Computed values

According to r2SCAN with spin–orbit coupling, holes in the valence band of GaYTe3 in Ama2 (remark: The undoped crystal's own electrons and holes change the coefficient by 10 μV/K or more up to 10¹⁸ per cm³ at 600 K and up to 10¹⁹ at 900 K, and the second set's often at heavier doping and lower temperature too. Those values hang on the gap, and on giving electrons and holes the same relaxation time. r2SCAN usually makes a gap too narrow. HSE06 gives these bands a gap of 0.84 eV) has a Seebeck coefficient S at T = 300 K and doping concentration 1e+18 cm⁻³ of 400 μV K⁻¹, a Seebeck coefficient S at T = 300 K and doping concentration 1e+19 cm⁻³ of 213 μV K⁻¹, a Seebeck coefficient S at T = 300 K and doping concentration 1e+20 cm⁻³ of 73 μV K⁻¹ and a Seebeck coefficient S at T = 300 K and doping concentration 1e+21 cm⁻³ of 25 μV K⁻¹.

At the r2SCAN shifted to the HSE06 gap level, GaPb4Sb3O13 in R3m shows a theoretical onset–gap separation (E_onset − E_gap) of 0.67 eV, a threshold energy for direct absorption of 10 per micrometer of 3.85 eV, an optical absorption coefficient for vertical transitions at a wavelength of 589 nm of 0.00 per μm and a maximum theoretical PV efficiency for a 0.5-micrometer-thick absorber (direct absorption only) of 4.2 %.

At the r2SCAN meta-GGA level, hexagonal strontium nickelate in P63/mmc shows a D_calc of 5.44 g/cm3, a formation energy ΔEcp relative to the most competing phases of 17 meV per atom and an E_coh of 4.93 eV per atom.

According to r2SCAN+U, Sr2YMn2FeO9 in P21/c has a D_calc of 5.70 g/cm3 and a formation energy ΔEcp relative to the most competing phases of 15 meV per atom.

According to r2SCAN+U, K2CrCO7P in P21/m has an enthalpy of formation of -2.25 eV per atom.

According to r2SCAN+SOC, Ni7Mo in P-6m2 has a density of states within about 0.4 eV of the Fermi energy of 1.383 states/eV per atom.

At the r2SCAN+rVV10 level, ZrAg4Se4 in I-42m (remark: without LO-TO splitting) shows a highest Γ-point phonon frequency of 269 1/cm.

At the DFT (PBEsol) level, the GaFe2Ti2C3 (10-10) surface in P63/mmc (spin-unpolarized) shows a surface formation energy of 2.15 J/m^2.

At the r2SCAN meta-GGA level, ZnNa4As2 in R-3m shows a theoretical Eg of 1.02 eV.

At the r2SCAN+rVV10 level, CaHAt2 in P-1 shows an effective mass of electrons at an angle of 5° to the crystallographic b axis of 0.60 m_e, an electron effective mass along a direction 5° from [100] of 0.74 m_e and an effective mass of electrons at an angle of 2° to the normal of the ab plane of 8.0 m_e.

At the DFT-LDA level, zircon-type LuPO4 in I41/amd shows a V/N of 11.1 A^3/atom. When LuPO4 (I41/amd) is measured, the volume is 11.44 Å³/atom (298 K, diffraction).

According to r2SCAN meta-GGA, C_N-Li_Al in wurtzite aluminum nitride in P63mc (remark: C_N–Li_Al can rearrange into a lower defect) has an association energy (energy cost of separating the pair) for C_N[0] + Li_Al[−] -> (C_N–Li_Al)[−] of 1.05 eV, an association energy (energy cost of separating the pair) for C_N[−] + Li_Al[−] -> (C_N–Li_Al)[2−] of 0.54 eV and an association energy (energy cost of separating the pair) for C_N[−] + Li_Al[2−] -> (C_N–Li_Al)[3−] of -1.63 eV.

At the RPBE against the same mixture relaxed again level, CuFe2Ge2 in Pmma (compare: mixture) shows a ΔE_RPBE vs. competing-phase mixture of -20 meV per atom.

At the SevenNet-l3i5 (machine-learned potential) level, CuCo2SrO4 in P4/mmm (remark: doubtful: the cell and its end members may not have kept one structure) shows an enthalpy of mixing ΔH_mix from the P4/mmm end members SrCu3O4 and SrCo3O4 of 41.42 meV per atom.

At the r2SCAN+rVV10 level, C12H15ClN2OS in P-1 shows an E_above_hull of 232 meV per atom, an E_coh of 4.63 eV per atom and a D_calc of 1.42 g/cm3.

According to r2SCAN shifted to the HSE06 gap, GaCd2AgS4 in I-42m has a theoretical onset–gap separation (E_onset − E_gap) of 0.11 eV, a threshold energy for direct absorption of 10 per micrometer of 3.53 eV, an optical absorption coefficient for vertical transitions at a wavelength of 589 nm of 0.23 per μm and a maximum theoretical PV efficiency for a 0.5-micrometer-thick absorber (direct absorption only) of 17.6 %.

According to r2SCAN meta-GGA, TaZn2Y2N5 in Pm has a D_calc of 6.94 g/cm3, a formation energy ΔEcp relative to the most competing phases of 50 meV per atom and an E_coh of 5.46 eV per atom.

According to r2SCAN+rVV10, monoclinic silicon arsenide (at T = 600 K) has a κL along a of 3.3 W m⁻¹ K⁻¹, a lattice contribution to the b-axis thermal conductivity of 24 W m⁻¹ K⁻¹ and a lattice thermal conductivity along [001] of 4.7 W m⁻¹ K⁻¹.

At the r2SCAN meta-GGA level, GaIr2BaGe in P4/nmm shows a mean Bader atomic volume of barium of 22.7 Å³, a mean Bader atomic volume of iridium of 23.4 Å³, a mean Bader atomic volume of gallium of 14.1 Å³ and a mean Bader atomic volume of germanium of 15.7 Å³.

At the r2SCANh level, monoclinic yttrium nickelate perovskite shows a net magnetic moment μ of 0.20 μB per atom.

At the r2SCAN with spin–orbit coupling level, tungsten diselenide in P-6m2 (remark: The undoped crystal's own electrons and holes change the coefficient by 10 μV/K or more up to 10¹⁸ per cm³ at 900 K, and the second set's often at heavier doping and lower temperature too. Those values hang on the gap, and on giving electrons and holes the same relaxation time. r2SCAN usually makes a gap too narrow. HSE06 gives these bands a gap of 1.42 eV) shows an intrinsic thermopower at 900 K with a scattering rate proportional to the density of states of 163 μV K⁻¹.

According to HSE06 hybrid DFT, the point defect Nb_Zr in reidite (zirconium orthosilicate) in I41/a has a transition level ε(+/0) measured from the VBM of 3.08 eV, a transition level ε(+/0) measured down from the CBM of 2.90 eV and a transition level ε(0/−) measured from the VBM of 5.45 eV.

At the r2SCAN meta-GGA level, Zn2Rh2Ca in P4/mbm shows a Ca 3d PDOS at EF (states/eV/Ca atom) of 0.26, a Rh 4d PDOS at EF (states/eV/Rh atom) of 0.39 and a Zn 3d PDOS at EF (states/eV/Zn atom) of 0.009.

According to r2SCAN meta-GGA, Ba2Sm2MnFe3O11 in P1 (remark: 4f levels left out) has a theoretical Eg of 0.08 eV.

At the r2SCAN meta-GGA level, Al5Ru6Nb in Immm shows a mean Bader atomic volume of niobium of 11.8 Å³, a mean Bader atomic volume of ruthenium of 21.0 Å³ and a mean Bader atomic volume of aluminum of 5.3 Å³.

According to r2SCAN meta-GGA, dizirconium silicide on top of 3C-SiC (110) has an interfacial energy of 2.14 J/m^2.

At the r2SCAN+rVV10 level, FeIn2Te3Se in P1 shows a VB1–VB2 splitting in the spin channel of the VBM of 0.44 eV.

At the DFT (PBEsol) level, RuMo4Ti in C2/m shows a V/N of 15.0 A^3/atom.

At the r2SCAN meta-GGA level, Pt8Y3Rb in R3m shows a bulk modulus B of 154 GPa.

According to r2SCAN+rVV10 shifted to the HSE06 gap, C11H8AuCl2N in Cc has a threshold energy for direct absorption of 1 per micrometer of 3.55 eV, a theoretical onset–gap separation (E_onset − E_gap) of 0.11 eV, a threshold energy for direct absorption of 10 per micrometer of 3.74 eV, an optical absorption coefficient for vertical transitions at a wavelength of 589 nm of 0.00 per μm and a maximum theoretical PV efficiency for a 0.5-micrometer-thick absorber (direct absorption only) of 1.1 %.

At the DFT (PBEsol) level, VRuPdSi3 in Pmm2 shows an enthalpy of formation of -0.34 eV per atom.

According to a learned potential, on a structure that the potential relaxed and DFT didn't, ordered SrSc7Hf6.5Ti1.5N16 in R-3m has a volume after relaxation with a machine-learning interatomic potential instead of DFT of 11.47 A^3/atom, an energy of formation ΔEf from a machine-learned interatomic potential at the geometry optimized with that potential rather than DFT of -1.932 eV per atom and an energy relative to competing phases from a machine-learning potential, on a geometry optimized with the potential but not with DFT of 56 meV per atom.